Computed values

compound	symmetry	case	method	remark	maximum zone-center phonon frequency (no LO-TO splitting) [1/cm]	measured
In4NAs3	R3m	-2.4% biaxial strain in the (0001) plane	r²SCAN	without LO-TO splitting	500	-
CoPt3	No. 221	-1.5% biaxial strain in the (001) plane	PBEsol	without LO-TO splitting	215	-
Na2CdGeSe2Te2	No. 42	-	SevenNet-0 (machine-learned potential)	without LO-TO splitting	238	-
BaTi2P2	No. 139	-	HSE06	without LO-TO splitting	382	-
CoAlSi	F-43m	-	LDA	without LO-TO splitting	340	-
TeSeF	No. 2	-	r²SCAN+rVV10	without LO-TO splitting	311	-
Na2TlPBr6	No. 148	-	MACE-MPA-0 (machine-learned potential)	without LO-TO splitting	260	-
Sr4TiGeO8	Cmmm	-	MACE-MPA-0 (machine-learned potential)	without LO-TO splitting	746	-
AlPbTe3	P-31m	-	rVV10	without LO-TO splitting	223	-
antifluorite magnesium silicide	-	-2.4% uniaxial strain along [001]	r²SCAN	without LO-TO splitting	295	unstrained Mg2Si (Fm-3m): highest zone-centre phonon = 267 cm⁻¹ (at 300 K)
InGa3As2Sb2	No. 38	at 6 GPa	PBEsol	without LO-TO splitting	262	-
rock-salt LiBr	Fm-3m	-	PBEsol	without LO-TO splitting	179	LiBr (Fm-3m): highest zone-centre phonon = 171 cm⁻¹ (film, 295 K, far-infrared transmission minimum)